First-principles data

When Pt<sub>2</sub>Nb [Immm] (ε<sub>biax</sub> = +1.6% in the (001) plane) is calculated with PBEsol+DMFT, the electronic specific-heat coefficient γ is 4.452 mJ/(mol K²).
We ran PET-OMAD-S (machine-learned potential) on indium(III) phosphide (InP) [Cmc2<sub>1</sub>] and found that its mean coefficient of linear thermal expansion at T = 300 K is 4.559 10⁻⁶/K, its mean Gruneisen parameter ⟨γ⟩ (300 K) is 0.588, its heat capacity at constant pressure (300 K) is 45.40 J/(mol K) and its entropy at 298.15 K is 65.22 J/(mol K). Experimentally, In0.5P0.5 (alloy, F-43m) has a standard entropy of 31.38 J/(mol K) (298 K, handbook value). Experimentally, InP (F-43m) has a Grüneisen parameter of 0.6 (high-temperature value, thermal expansion). Experimentally, InP (cubic, F-43m) has a heat capacity of 45.44 J/(mol K). Experimentally, InP (sphalerite, F-43m) has a linear thermal expansion coefficient of 4.6 10⁻⁶/K (300 K).
We ran r²SCAN on In<sub>9</sub>Au<sub>4</sub>Mg<sub>11</sub> [Cmmm] and found that its energy above hull (E<sub>hull</sub>) is 8 meV per atom, its cohesion energy is 2.55 eV per atom, its N(E<sub>F</sub>) is 0.35 per eV per atom, its bare electronic specific heat coefficient γ is 19.7 mJ/(mol K²), its ρ is 6.80 g/cm³ and its heat of formation with spin-orbit effects included is -0.306 eV per atom.
When Co<sub>5</sub>Si [Cmmm] (lattice parameters set to Co<sub>5</sub>Ge values) is calculated with PBEsol+DMFT, the electronic specific-heat coefficient γ is 52.704 mJ/(mol K²).
We ran r²SCAN on AlIrHf [P-62m] and found that its energy above hull (E<sub>hull</sub>) is 19 meV per atom, its cohesion energy is 6.69 eV per atom, its N(E<sub>F</sub>) is 0.44 per eV per atom, its bare electronic specific heat coefficient γ is 3.12 mJ/(mol K²), its ρ is 12.94 g/cm³ and its heat of formation with spin-orbit effects included is -1.001 eV per atom.
When RhCaN [P4/mmm] is calculated with PBEsol+DMFT, the electronic specific-heat coefficient γ is 4.002 mJ/(mol K²).
We ran r²SCAN on Nb<sub>4</sub>FeS<sub>8</sub> [P6<sub>3</sub>/mmc] and found that its energy above hull (E<sub>hull</sub>) is 0.0 meV per atom, its cohesion energy is 5.37 eV per atom, its N(E<sub>F</sub>) is 0.35 per eV per atom, its bare electronic specific heat coefficient γ is 10.7 mJ/(mol K²) and its ρ is 4.81 g/cm³.
When AlZn<sub>2</sub>Ti<sub>9</sub> [P4/mmm] is calculated with r²SCAN, the energy above hull (E<sub>hull</sub>) is 24 meV per atom, the cohesion energy is 4.22 eV per atom, the N(E<sub>F</sub>) is 0.98 per eV per atom, the bare electronic specific heat coefficient γ is 27.8 mJ/(mol K²) and the ρ is 5.01 g/cm³.
We ran r²SCAN on tetragonal cuprous sulfide (Cu2S) and found that its heat capacity at 50 K and constant volume is 24.9 J/(mol K), its heat capacity at 100 K and constant volume is 47.4 J/(mol K), its heat capacity at 200 K and constant volume is 64.8 J/(mol K), its heat capacity at 298 K and constant volume is 69.9 J/(mol K), its heat capacity at 600 K and constant volume is 73.5 J/(mol K) and its heat capacity at 1000 K and constant volume is 74.4 J/(mol K). Experiment gives Cu2S (α) a heat capacity of 76.91 J/(mol K) (298.15 K).
We ran r²SCAN on Rh<sub>2</sub>Co [Cm] and found that its energy above hull (E<sub>hull</sub>) is 40 meV per atom, its cohesion energy is 5.18 eV per atom, its N(E<sub>F</sub>) is 1.05 per eV per atom, its bare electronic specific heat coefficient γ is 7.44 mJ/(mol K²) and its ρ is 11.24 g/cm³.
We ran r2SCAN+rVV10, harmonic on GaBe<sub>2</sub>CuTe<sub>4</sub> [I-42m] and found that its ω<sub>upper</sub>/ω<sub>lower</sub> of the lowest phonon gap (r2SCAN, 1 if none) is 1.06, its zero-point energy (r2SCAN) is 37.8 meV per atom and its r2SCAN phonon entropy S<sub>ph</sub>(298 K) is 263.2 J/(mol K).
We ran r²SCAN on Cr<sub>3</sub>AlMn<sub>2</sub>Se<sub>8</sub> [R-3m] and found that its heat capacity at 50 K and constant volume is 87 J/(mol K), its heat capacity at 100 K and constant volume is 209 J/(mol K), its heat capacity at 200 K and constant volume is 301 J/(mol K), its heat capacity at 298 K and constant volume is 326 J/(mol K), its heat capacity at 600 K and constant volume is 343 J/(mol K) and its heat capacity at 1000 K and constant volume is 347 J/(mol K).